DFT results

formula, space group, system, functional, remark, magnetization M [μ_B/atom], measured
scheelite-type zirconium orthogermanate, -, -, r²SCANh, -, 0.0, -
Ba4NpTa3O12, #229, -, r²SCAN+U, -, 0.0, -
UOCl2, #55, -, r²SCAN+U, -, 0.5, -
NiPtS2Cl2, R-3m, -, r²SCAN+rVV10, the magnetic order is undecided, 0.3, -
CaTi2O4-type magnesium chromite, -, -, HSEsol, in its own antiferromagnetic order, 0.0, -
EuIn2As2, #194, -, B3LYP, -, 1.4, "saturation moment per atom = 1.4 μB (hexagonal, single crystal, in a saturating field, 5 K, SQUID magnetisation)"
HfCuSi, #62, -, r²SCAN, -, 0.0, -
Gd5Y3O12, #24, -, r²SCAN, -, 0.3, -
CuMg31O32, Pm-3m, -, r²SCAN, -, 0.0, -
ytterbium dirhodium disilicide, #139, -, r²SCAN, -, 0.0, -
RbLiPuS3, #63, -, r²SCAN+rVV10, -, 0.7, -
Sc8Sb, #139, -, r²SCAN, -, 0.0, -
Zr3Mn2Fe, #123, -, r²SCAN, -, 1.0, -
BaCuF4, #140, -, r²SCAN, -, 0.0, -
Cu2Au2Sn, #166, -, vdW-DF-cx, -, 0.0, -
PdRuF6, #148, -1% biaxial strain parallel to (0001), r²SCAN, doubtful: two programs disagree under PBEsol, 0.0, -